We ran r²SCAN, harmonic, at constant volume on perovskite NaSbO3 (Pnma) and found that its harmonic vibrational heat capacity at 298 K calculated with r2SCAN is 96.0 J/(mol K).
When monoclinic MnVSe4 (P2/m) is calculated with r²SCAN+rVV10, the convex hull distance ΔE_hull is 8 meV per atom, the atomisation energy per atom is 3.96 eV per atom, the density of states at the Fermi level is 0.36 per eV per atom, the band-structure Sommerfeld coefficient γ_band is 5.10 mJ/(mol K²) and the volumetric mass density is 5.62 g/cm³.
When Ir2NiSi6 (P-3m1) is calculated with PBEsol+DMFT, the Sommerfeld constant is 5.211 mJ/(mol K²).
When PdTiTe2 (P21/c) is calculated with r²SCAN+rVV10, the convex hull distance ΔE_hull is 32 meV per atom, the atomisation energy per atom is 4.27 eV per atom, the density of states at the Fermi level is 0.10 per eV per atom, the band-structure Sommerfeld coefficient γ_band is 0.96 mJ/(mol K²), the volumetric mass density is 6.84 g/cm³ and the formation enthalpy with spin-orbit coupling is -0.671 eV per atom.
We ran PBEsol+DMFT on Co3Ge2 (R-3m) and found that its Sommerfeld constant is 25.950 mJ/(mol K²).
When monoclinic CoRh2Se4 (C2/m) is calculated with r2SCAN meta-GGA, the convex hull distance ΔE_hull is 34 meV per atom, the atomisation energy per atom is 4.11 eV per atom, the density of states at the Fermi level is 0.02 per eV per atom, the band-structure Sommerfeld coefficient γ_band is 0.35 mJ/(mol K²) and the volumetric mass density is 7.41 g/cm³.
We ran r²SCAN+U on CuMn(PO4)2 (P1) and found that its convex hull distance ΔE_hull is 66 meV per atom, its density of states at the Fermi level is 0.13 per eV per atom, its band-structure Sommerfeld coefficient γ_band is 3.7 mJ/(mol K²) and its volumetric mass density is 3.69 g/cm³.
We ran r2SCAN meta-GGA on YFeRuB2 (I-4m2) and found that its convex hull distance ΔE_hull is 94 meV per atom, its atomisation energy per atom is 5.92 eV per atom, its density of states at the Fermi level is 0.48 per eV per atom, its band-structure Sommerfeld coefficient γ_band is 5.60 mJ/(mol K²) and its volumetric mass density is 6.82 g/cm³.
We ran r2SCAN meta-GGA on orthorhombic Ti4BiN (Cmcm) and found that its convex hull distance ΔE_hull is 96 meV per atom, its atomisation energy per atom is 5.06 eV per atom, its density of states at the Fermi level is 0.38 per eV per atom, its band-structure Sommerfeld coefficient γ_band is 5.40 mJ/(mol K²), its volumetric mass density is 6.90 g/cm³ and its formation enthalpy with spin-orbit coupling is -0.742 eV per atom.
We ran r2SCAN meta-GGA on Hf2Pd9In (P4/mmm) and found that its convex hull distance ΔE_hull is 0.0 meV per atom, its atomisation energy per atom is 5.12 eV per atom, its density of states at the Fermi level is 0.20 per eV per atom, its band-structure Sommerfeld coefficient γ_band is 5.6 mJ/(mol K²), its volumetric mass density is 12.48 g/cm³ and its formation enthalpy with spin-orbit coupling is -0.778 eV per atom.
We ran r²SCAN+rVV10 on monoclinic Ca2SnBi6 (C2/m) and found that its convex hull distance ΔE_hull is 103 meV per atom, its atomisation energy per atom is 2.90 eV per atom, its density of states at the Fermi level is 0.39 per eV per atom, its band-structure Sommerfeld coefficient γ_band is 8.28 mJ/(mol K²), its volumetric mass density is 8.68 g/cm³ and its formation enthalpy with spin-orbit coupling is -0.339 eV per atom.
When orthorhombic Y3RuSi2 (Pnma) is calculated with r2SCAN meta-GGA, the convex hull distance ΔE_hull is 52 meV per atom, the atomisation energy per atom is 5.42 eV per atom, the density of states at the Fermi level is 0.51 per eV per atom, the band-structure Sommerfeld coefficient γ_band is 7.26 mJ/(mol K²) and the volumetric mass density is 5.20 g/cm³.
We ran r2SCAN meta-GGA on tetragonal Mn2Ir5AlB2 (P4/mbm) and found that its convex hull distance ΔE_hull is 0.0 meV per atom, its atomisation energy per atom is 6.38 eV per atom, its density of states at the Fermi level is 0.25 per eV per atom, its band-structure Sommerfeld coefficient γ_band is 5.9 mJ/(mol K²), its volumetric mass density is 14.68 g/cm³ and its formation enthalpy with spin-orbit coupling is -0.553 eV per atom.
We ran r²SCAN+rVV10 on monoclinic RuCuSb6 (C2/m) and found that its convex hull distance ΔE_hull is 44 meV per atom, its atomisation energy per atom is 3.52 eV per atom, its density of states at the Fermi level is 0.37 per eV per atom, its band-structure Sommerfeld coefficient γ_band is 6.88 mJ/(mol K²), its volumetric mass density is 7.38 g/cm³ and its formation enthalpy with spin-orbit coupling is -0.065 eV per atom.
When orthorhombic Fe2RhAu (Pmmm) is calculated with r2SCAN meta-GGA, the convex hull distance ΔE_hull is 114 meV per atom, the atomisation energy per atom is 4.58 eV per atom, the density of states at the Fermi level is 0.72 per eV per atom, the band-structure Sommerfeld coefficient γ_band is 6.84 mJ/(mol K²), the volumetric mass density is 12.03 g/cm³ and the formation enthalpy with spin-orbit coupling is -0.047 eV per atom.
We ran PBEsol+DMFT on orthorhombic Co5Ga3 (Cmmm) and found that its Sommerfeld constant is 79.528 mJ/(mol K²).
When the (110) surface of Sc3RhGa2 (P4/mmm) (9.3 Å film) is calculated with PBEsol+DMFT, the Sommerfeld constant is 8.346 mJ/(mol K²).
We ran r2SCAN meta-GGA on triclinic Pr2(C2O4)(HPO3)2·4H2O (P-1) and found that its isochoric heat capacity CV at T = 50 K is 93 J/(mol K), its isochoric heat capacity CV at T = 100 K is 201 J/(mol K), its isochoric heat capacity CV at T = 200 K is 330 J/(mol K), its isochoric heat capacity CV at T = 298 K is 414 J/(mol K), its isochoric heat capacity CV at T = 600 K is 552 J/(mol K) and its isochoric heat capacity CV at T = 1000 K is 630 J/(mol K).
We ran r2SCAN meta-GGA on BaNiS2 (P4/nmm) and found that its convex hull distance ΔE_hull is 22 meV per atom, its atomisation energy per atom is 4.58 eV per atom, its density of states at the Fermi level is 0.30 per eV per atom, its band-structure Sommerfeld coefficient γ_band is 2.80 mJ/(mol K²) and its volumetric mass density is 4.82 g/cm³. Experiment gives BaNiS2 (P4/nmm) a Sommerfeld coefficient of 2.148 mJ/(mol K²) (below 8 K, by relaxation calorimetry, on single crystals) and a density of 4.93 g/cm³ (tetragonal, single crystal, from cell volume, X-ray).
We ran PBEsol+DMFT on orthorhombic CoPt3Ni3 (Imm2) and found that its Sommerfeld constant is 101.29 mJ/(mol K²).
We ran r²SCAN+U on monoclinic YMnF5 (C2/c) and found that its phonon entropy at 50 K is 18.2 J/(mol K), its phonon entropy at 100 K is 60.2 J/(mol K), its phonon entropy at 200 K is 136.5 J/(mol K), its phonon entropy at 298 K is 193.9 J/(mol K), its phonon entropy at 600 K is 307.3 J/(mol K) and its phonon entropy at 1000 K is 394.1 J/(mol K).
We ran r2SCAN meta-GGA on Mn3Ga (Fm-3m) and found that its convex hull distance ΔE_hull is 15 meV per atom, its atomisation energy per atom is 3.29 eV per atom, its density of states at the Fermi level is 0.58 per eV per atom, its band-structure Sommerfeld coefficient γ_band is 5.44 mJ/(mol K²) and its volumetric mass density is 6.67 g/cm³. Experimentally, Mn3Ga (tetragonal DO22, I4/mmm) has a Sommerfeld coefficient of 19 mJ/(mol K²) (polycrystal, fit below 5 K, low-temperature specific heat). Experimentally, Mn3Ga (tetragonal, I4/mmm) has a density of 7184 kg/m³ (300 K, from X-ray cell).
When orthorhombic TiCoP (0 1 0) (Pnma) (7.0 Å thick) is calculated with PBEsol+DMFT, the Sommerfeld constant is 7.302 mJ/(mol K²).
We ran PBEsol+DMFT on tetragonal Zr3Fe2Rh (P4/mmm) and found that its Sommerfeld constant is 28.260 mJ/(mol K²).
We ran PBEsol+DMFT on tetragonal TiNi8 (I4/mmm) and found that its Sommerfeld constant is 65.034 mJ/(mol K²).
We ran PBEsol+DMFT on tetragonal Ti2CuPd5 (I4/mmm) (ε_biax = -2.4% in the (001) plane) and found that its Sommerfeld constant is 39.408 mJ/(mol K²).
We ran r2SCAN meta-GGA on trigonal Zr2Rh12Si7 (P-3) and found that its convex hull distance ΔE_hull is 5 meV per atom, its atomisation energy per atom is 6.16 eV per atom, its density of states at the Fermi level is 0.19 per eV per atom, its band-structure Sommerfeld coefficient γ_band is 9.5 mJ/(mol K²) and its volumetric mass density is 8.89 g/cm³.
We ran r2SCAN meta-GGA on half-Heusler ScNiBi and found that its phonon entropy at 50 K is 9.9 J/(mol K), its phonon entropy at 100 K is 33.9 J/(mol K), its phonon entropy at 200 K is 74.4 J/(mol K), its phonon entropy at 298 K is 102.0 J/(mol K), its phonon entropy at 600 K is 152.7 J/(mol K) and its phonon entropy at 1000 K is 190.8 J/(mol K).
When Mo2InSn3 (Fmm2) is calculated with PBEsol+DMFT, the Sommerfeld constant is 10.968 mJ/(mol K²).
We ran r²SCAN+rVV10 on monoclinic Pt2RhSe6 (C2/m) and found that its convex hull distance ΔE_hull is 8 meV per atom, its atomisation energy per atom is 4.27 eV per atom, its density of states at the Fermi level is 0.20 per eV per atom, its band-structure Sommerfeld coefficient γ_band is 4.23 mJ/(mol K²), its volumetric mass density is 8.87 g/cm³ and its formation enthalpy with spin-orbit coupling is -0.457 eV per atom.
We ran r²SCAN+rVV10 on Ag3CuI4 (I-42m) and found that its phonon entropy at 50 K is 117.6 J/(mol K), its phonon entropy at 100 K is 221.6 J/(mol K), its phonon entropy at 200 K is 349.6 J/(mol K), its phonon entropy at 298 K is 427.2 J/(mol K), its phonon entropy at 600 K is 565.6 J/(mol K) and its phonon entropy at 1000 K is 667.2 J/(mol K).
We ran DFT (PBEsol) on tetragonal LaYP2 (P4/mmm) and found that its mean linear expansion coefficient α at room temperature is 9.631 10⁻⁶/K, its mode-averaged Grüneisen parameter at room temperature is 1.506, its heat capacity Cp at room temperature is 94.56 J/(mol K) and its third-law entropy at 298.15 K is 123.72 J/(mol K).